First-principles data

Calculations on a random solid solution of LaV$_{0.5}$Fe$_{0.5}$O$_{3}$ in P2$_{1}$/c with HSE yield a calculated band gap of 2.15 eV.
Calculations on tetragonal AuBa$_{2}$Sr$_{2}$Zn in P-4m2 with AM05 yield a calculated band gap of 0.00 eV.
Calculations on tetragonal Pd$_{2}$ScSi$_{2}$ in I4/mmm with r²SCAN yield a calculated band gap of 0.00 eV.
Calculations on tetragonal GaNi$_{6}$Ti in P4/mmm (same cell size and shape as CoNi$_{6}$Ga) with PBEsol+DMFT yield a calculated band gap of 0.00 eV.
Calculations on orthorhombic Ir$_{2}$Si$_{4}$Y in Pnma with r²SCAN yield a calculated band gap of 0.00 eV.
Calculations on tetragonal CdCsLiTe$_{2}$ in I-4m2 with DD-RSH-CAM yield a calculated band gap of 2.90 eV.
Calculations on tetragonal Ga$_{2}$Lu$_{2}$N$_{7}$Sc$_{3}$ in I4mm with HSE yield a calculated band gap of 1.05 eV.
With HSE, we obtain for orthorhombic HgSTeZn in I2$_{1}$2$_{1}$2$_{1}$ (ε_[001] = -0.75%, uniaxial) a calculated band gap of 1.21 eV.
With HSE, we obtain for orthorhombic AgAlCaZn$_{2}$ in Imm2 (same cell size and shape as SrAgZn$_{2}$Al) a calculated band gap of 0.00 eV.
Calculations on cubic O$_{6}$Sr$_{2}$TaY in Fm-3m with HSE yield a calculated band gap of 5.05 eV. Experimentally, O6Sr2TaY (P21/c) has an optical gap of 4.7 eV (at room temperature, from the onset of optical absorption).
With HSE, we obtain for monoclinic Ba$_{2}$Na$_{3}$NpO$_{6}$ in C2/m a calculated band gap of 2.98 eV.
With HSE, we obtain for TiNiCu in I4mm a calculated band gap of 0.00 eV.
Calculations on Bi2TeSe2 in R-3m with HSE06+D3 yield a calculated band gap of 0.16 eV. In the lab, Bi2TeSe2 (alloy, R-3m) shows a band gap of 0.25 eV (ARPES at 10-80 K).
With HSE12s, we obtain for tetragonal GeS$_{5}$Sr$_{4}$ in I4 (at 4 GPa) a calculated band gap of 2.77 eV.
Calculations on a (001) film of CrPd4 (about 8 Å thick) with HSE (remark: not the ground state) yield a calculated band gap of 0.00 eV.
With HSE, we obtain for cubic AlRhRuTi in F-43m a calculated band gap of 0.48 eV.